Task: estimate the r2SCAN+rVV10 result for AgAuCl2 [No. 12].
Answer: mean Bader basin volume V_Bader of Ag 18.7 Å3, mean Bader basin volume V_Bader of Au 25.2 Å3 and mean Bader basin volume V_Bader of Cl 24.0 Å3

Q: What does PBEsol give for YAgSe2 [No. 156]?
A: The formation energy from the elements is -1.2 eV atom⁻¹.

Task: estimate the DD-r2SCANH result for strontium peroxide [No. 62] (biaxial ε∥ = +1%, (010) plane).
Answer: calculated smallest direct gap 6.718 eV

Task: estimate the r2SCAN+rVV10 result for Nb0.19Ti0.12Ta0.06Te0.63O2.125 glass (remark: a learned potential made the glass).
Answer: density (d) 5.310 g cm⁻³, elastic modulus (E) 57.529 GPa, avg. CN of cations 4.613, average bond length 1.954 angstrom and ΔE_form -1.856 eV atom⁻¹

Q: What does r2SCAN+rVV10 with HSE06 band edges give for a substitutional Sn impurity at the Sb site in antimony(III) sulfide [No. 12] (Wyck. 4i, x/a = 0.25, y/b = 0, z/c = 0.68) (remark: further charges may be stable)?
A: The ZPL (e⁻ capture at q = 0) is 1.31 eV, the Franck–Condon shift for electron capture at charge 0 is 0.50 eV, the average phonon energy ⟨ħω⟩ for electron trapping at a defect of charge 0 is 26 meV, the lower limit of the Huang-Rhys parameter for electron capture at q = 0 is 19.3, the classical electron capture barrier ΔEb (initial charge 0) is 0.33 eV and the PL peak position for radiative electron capture by the 0 charge state is 0.82 eV.

Task: estimate the HSE06 with spin–orbit coupling result for electron carriers in TlPt2S3 [No. 164].
Answer: Seebeck coefficient at 900 K and a carrier concentration of 1e+18 cm⁻³ -719 μV/K, Seebeck coefficient at 900 K and a carrier concentration of 1e+19 cm⁻³ -522 μV/K, Seebeck coefficient at 900 K and a carrier concentration of 1e+20 cm⁻³ -325 μV/K and Seebeck coefficient at 900 K and a carrier concentration of 1e+21 cm⁻³ -134 μV/K

Q: What does r²SCAN give for Li2Nb3Cl9 [C2/m]?
A: The ⟨q_Bader⟩(Li) is 0.92 e, the ⟨q_Bader⟩(Nb) is 1.39 e and the ⟨q_Bader⟩(Cl) is -0.67 e.

Q: What does r2SCAN+U give for KCu3Cl6 [No. 12]?
A: The distance between the nearest copper and chlorine atoms is 2.31 angstrom and the distance between the nearest potassium and chlorine atoms is 3.17 angstrom.

Task: estimate the r2SCAN+U result for MgInNpCl6 [No. 163].
Answer: Np magnetic moment 3.71 Bohr magnetons

Q: What does r2SCAN+rVV10 give for Y5PTe5 [No. 12]?
A: The elastic stiffness constant C44 is 24.0 GPa, the elastic stiffness constant C55 is 47.4 GPa, the elastic stiffness constant C66 is 24.0 GPa, the elastic stiffness constant C15 is -18.6 GPa, the elastic stiffness constant C25 is 1.3 GPa and the elastic stiffness constant C35 is 14.0 GPa.

Task: estimate the HSE06 with spin–orbit coupling result for p-type conduction in BaAlTaO5 [No. 15].
Answer: Seebeck coefficient at 300 K and a carrier concentration of 1e+18 cm⁻³ 700 μV/K, Seebeck coefficient at 300 K and a carrier concentration of 1e+19 cm⁻³ 502 μV/K, Seebeck coefficient at 300 K and a carrier concentration of 1e+20 cm⁻³ 308 μV/K and Seebeck coefficient at 300 K and a carrier concentration of 1e+21 cm⁻³ 133 μV/K

Task: estimate the N12 result for copper(I) tetracyanoborate [No. 215] (biaxial ε∥ = +1.2%, (111) plane).
Answer: cell volume per atom 16 Å³/atom

Task: estimate the r2SCAN+rVV10 result for SnTeSe3 [No. 186] (remark: has imaginary modes).
Answer: largest imaginary phonon frequency -17 cm-1

Q: What does optB88-vdW give for Pb3Zn2S5 [No. 160]?
A: The cell volume per atom is 26 Å³/atom.

Q: What does Boltzmann equation in the hybrid HSE06, with Zn's mass set to 24.3 give for Mg2ZnS3 [No. 36] (temperature: 300, grain: 20, mass of: Zn, mass: 24.3)?
A: The direction-averaged κL (20 nm grains, 300 K, HSE06 phonon BTE, one element's mass modified) is 7.18 W/(m·K).

Q: What does HSE06+D3 give for nitrogen [No. 20] (at 1 GPa)?
A: The calculated energy gap is 9.2 eV.
In the lab, N2 (Pa-3) shows an optical gap of 8.5 eV (film, 6 K, VUV absorption).

Task: estimate the r2SCAN+rVV10 with HSE06 band edges result for the O vacancy in anti-CdCl2-type cesium monoxide (remark: further charges may be stable).
Answer: (+2/+1) double donor level above the valence band 1.21 eV and (+2/+1) double donor level below the conduction band 1.06 eV

Task: estimate the r2SCAN+U and HSE06 result for YMnF5 [No. 15].
Answer: high-frequency dielectric constant 2.10, ionic dielectric constant 6.35, refraction index 1.45, refractive index anisotropy (Δn) 0.017, below-gap reflectance 0.034 and electronic dipole polarizability 6.96 Å³ per formula unit

Task: estimate the HSE12s result for ZrVSb [No. 139].
Answer: calculated energy gap 0.0 eV

Q: What does r²SCAN give for ScTi3N4 [R-3m]?
A: The shear modulus is 196 GPa and the elastic modulus (E) is 475 GPa.

Task: estimate the PBEsol+DMFT result for VW3CN3 [No. 156].
Answer: largest lasting magnetic moment of any d shell in the paramagnetic regime 0.113 Bohr magnetons and highest instantaneous on-site magnetic moment of the d electrons 1.727 Bohr magnetons

Q: What does r2SCAN+SOC give for niccolite (nickel arsenide) (biaxial ε∥ = +0.75%, (0001) plane)?
A: The calculated energy gap is 0.0 eV.
As measured, unstrained NiAs (niccolite, P63/mmc) has a band gap of 0 eV (metallic, no gap).

Q: What does r²SCAN give for La2AgO2 [I4/mmm]?
A: The unscreened intraband plasma energy is 3.07 eV, the minimum unscreened ħω_p over polarizations is 0.53 eV, the lowest plasmon energy is 1.52 eV, the spectral width of the transmission window above the plasmon is 0.15 eV, the absorptance averaged over the solar spectrum in the opaque limit is 64 % and the T_lum (film thickness 10 nm) is 63 %.

Q: What does PBEsol give for NiCu2Al2 [No. 8]?
A: The cell volume per atom is 12 Å³/atom.

Q: What does r2SCAN+rVV10 give for palladium tetrachloride [No. 15]?
A: The distance to the convex hull is 16 meV/atom, the cohesive energy Ec is 2.49 eV atom⁻¹ and the theoretical density is 3.58 g cm⁻³.

Task: estimate the r2SCAN+rVV10 result for Al2SnSe4 [No. 87].
Answer: cell volume per atom 26 Å³/atom

Q: What does strained cells' levels (r2SCAN, without spin-orbit coupling) give for Mg3ZnO4 [No. 221]?
A: The hole deformation potential Ξh is 2.9 eV.

Task: estimate the r²SCAN result for a substitutional S impurity at the P site in TiPt5P [No. 123] (site fraction 1/4).
Answer: substitutional energy 2.0 eV

Task: estimate the WC result for TiTa2Mo [No. 225] (remark: doubtful: it includes the strain energy of another functional's geometry).
Answer: formation energy from the elements 0.0 eV atom⁻¹

Task: estimate the r2SCAN+rVV10 result for BaH2I [No. 69].
Answer: ⟨q_Bader⟩(Ba) 1.47 e, ⟨q_Bader⟩(H) -0.36 e and ⟨q_Bader⟩(I) -0.74 e

Task: estimate the r2SCAN+rVV10 result for C3H3N3O2 [No. 14].
Answer: splitting of the top two valence bands 0.00 eV

Task: estimate the r²SCAN result for Al4Sb3Se [No. 25] (in the Sc4Sb3Se lattice).
Answer: DOS near EF (about ±0.2 eV) 0.359 states/eV per atom